First-principles data

Crystal & Symmetry & Case & Functional & Volume [Å3/atom] & experimental value \\
\hline
CaPtSi3 & Cmmm & - & DFT (r2SCAN) & 18.4 & - \\
Fe2B2O5 & P-1 & - & r²SCAN+U & 10.1 & - \\
TlRuO$_4$ & P2/c & - & DFT (r2SCAN) & 12.4 & - \\
Rb$_4$RuO$_4$ & C2/m & - & DFT (r2SCAN) & 21.3 & - \\
Fe$_3$C & R$\bar{3}$c & magnetic configuration: parallel & DFT (PBEsol) & 9.6 & Fe3C (Pnma): volume = 9.68 Å³/atom (220 K, diffraction) \\
CsY$_2$Br$_7$ & Cmmm & - & SevenNet-l3i5 (machine-learned potential) & 37.6 & - \\
Hf$_2$SnSiO$_8$ & I$\bar{4}$m2 & - & revTPSS & 12.0 & - \\
SrCaSc$_4$O$_8$ & F$\bar{4}$3m & +2.25% (110) biaxial strain & PET-OMat-S (machine-learned potential) & 14.4 & - \\
NbPtAuZn & P4mm & - & DFT (r2SCAN) & 15.8 & - \\
C$_2$H$_6$N$_4$Se$_2$ & P2$_1$/c & at 4.5 GPa & rVV10 & 9.8 & - \\
Ni$_{2}$Si$_{2}$Tm & I4/mmm & - & DFT (r2SCAN) & 14.4 & - \\
TiFeCoGe & F$\bar{4}$3m & - & DFT (PBEsol) & 11.8 & - \\
Zr2PbGeS6Se2 & Cm & at 6 GPa & r²SCAN+D3(BJ) & 20.5 & - \\
BaCu$_2$Ge$_3$O$_9$·H$_2$O & Cmcm & - & DFT (r2SCAN) & 11.7 & - \\
Sr$_2$AlIn$_3$ & Cm & - & DFT (r2SCAN) & 28.6 & - \\
Cu7Sb & Fm-3m & - & DFT (PBEsol) & 12.8 & - \\
CuAlSSe & I212121 & - & DFT (r2SCAN) & 19.9 & - \\
RbInMo$_2$O$_8$ & P$\bar{3}$m1 & - & hybrid DFT (HSE06) & 19.3 & volume = 18.62 Å³/atom (diffraction) \\
V$_2$FeCo & Fm$\bar{3}$m & - & r²SCAN+rVV10 & 11.9 & - \\
RhCu$_7$ & Fm$\bar{3}$m & +1% (001) biaxial strain & DFT (r2SCAN) & 11.9 & - \\
Y$_4$Pd$_3$PtBi$_4$ & P$\bar{4}$3m & - & PET-OMat-S (machine-learned potential) & 25.5 & - \\
ZnTiN$_2$ & R$\bar{3}$m & - & DFT (r2SCAN) & 9.8 & - \\
Pr2Mn3Sb4S12 & P-1 & - & DFT (r2SCAN) & 22.6 & Pr2Mn3Sb4S12 (C2/m): volume = 22.34 Å³/atom (293 K, diffraction) \\
Cs$_3$CePu$_2$Te$_6$ & C2/m & - & r²SCAN+rVV10 & 41.3 & - \\
L12 NbZn$_3$ & - & - & rVV10 & 15.5 & volume = 15.22 Å³/atom (diffraction) \\
UO & Fm$\bar{3}$m & - & rVV10 & 15.0 & volume = 14.89 Å³/atom (diffraction) \\
Pd5Ni4 & Immm & +1% uniaxial strain along [100] & DFT (PBEsol) & 12.9 & - \\
Li$_2$MgHfS$_4$ & I$\bar{4}$m2 & - & DFT (r2SCAN) & 17.6 & - \\
Ti$_2$SbP & P6$_3$/mmc & - & PET-OMAD-S (machine-learned potential) & 17.5 & - \\
LiNdSb$_2$ & P4/nmm & - & DFT (r2SCAN) & 25.8 & - \\
Ga$_2$Al$_3$Sb$_5$ & I$\bar{4}$m2 & - & DFT (PBEsol) & 28.9 & - \\
YHfAu5 & P4/nmm & - & DFT (r2SCAN) & 19.3 & - \\